Measured properties

- W5Ge3 (W5Si3 type, I4/mcm, Z = 4, quenched from 77 kbar synthesis, X-ray powder diffraction): unit-cell volume (experimental) 473.5 Å³, or 14.80 Å³ per atom
- ThSn2 (Cmcm, Z = 4, diffraction): unit-cell volume (experimental) 333.5 Å³, or 27.79 Å³ per atom
- YInO3 (P63cm, Z = 6, powder X-ray diffraction): unit-cell volume (experimental) 417.6 Å³, or 13.92 Å³ per atom
- H18PdC6N2Cl4 (P-1, Z = 2, 298 K, diffraction): unit-cell volume (experimental) 650.1 Å³, or 10.49 Å³ per atom
- H18RuC5SN5Cl3O3 (P21, Z = 2, 100 K, diffraction): unit-cell volume (experimental) 754.1 Å³, or 10.47 Å³ per atom
- UCu5 (F-43m, Z = 4): unit-cell volume (experimental) 348.9 Å³, or 14.54 Å³ per atom
- C12H8BrFO (Cc, 92 atoms per cell, 150 K, diffraction): unit-cell volume (experimental) 1034 Å³, or 11.24 Å³ per atom
- Fe2Cu3Se6O18 (P21/c, Z = 2, 293 K, diffraction): unit-cell volume (experimental) 778.4 Å³, or 13.42 Å³ per atom
- Ho2Ti2O7 (cubic pyrochlore, Fd-3m, 88 atoms per cell, single crystal, 0.5 K, neutron Larmor diffraction): unit-cell volume (experimental) 1025 Å³, or 11.65 Å³ per atom
- MgLiBi (C1_b (half-Heusler), F-43m, 12 atoms per cell): unit-cell volume (experimental) 306.2 Å³, or 25.52 Å³ per atom
- Al3Pt5 (Ge3Rh5 type, Pbam, 16 atoms per cell, powder XRD with LaB6 standard): unit-cell volume (experimental) 229.4 Å³, or 14.34 Å³ per atom
- Ge (diamond, Fd-3m, 8 atoms per cell): unit-cell volume (experimental) 181.1 Å³, or 22.64 Å³ per atom
- Mn5Si3 (Mn5Si3 type, P63/mcm, 16 atoms per cell): unit-cell volume (experimental) 199.1 Å³, or 12.44 Å³ per atom
- C8H8Br2CoN4 (I4122, 92 atoms per cell, 293 K, diffraction): unit-cell volume (experimental) 1142 Å³, or 12.41 Å³ per atom
- MgSc (CsCl type, Pm-3m, 2 atoms per cell, in two-phase alloy with 31.7 at.% Sc): unit-cell volume (experimental) 46.42 Å³, or 23.21 Å³ per atom
- MnSb (NiAs type, P63/mmc, Z = 2): unit-cell volume (experimental) 85.53 Å³, or 21.38 Å³ per atom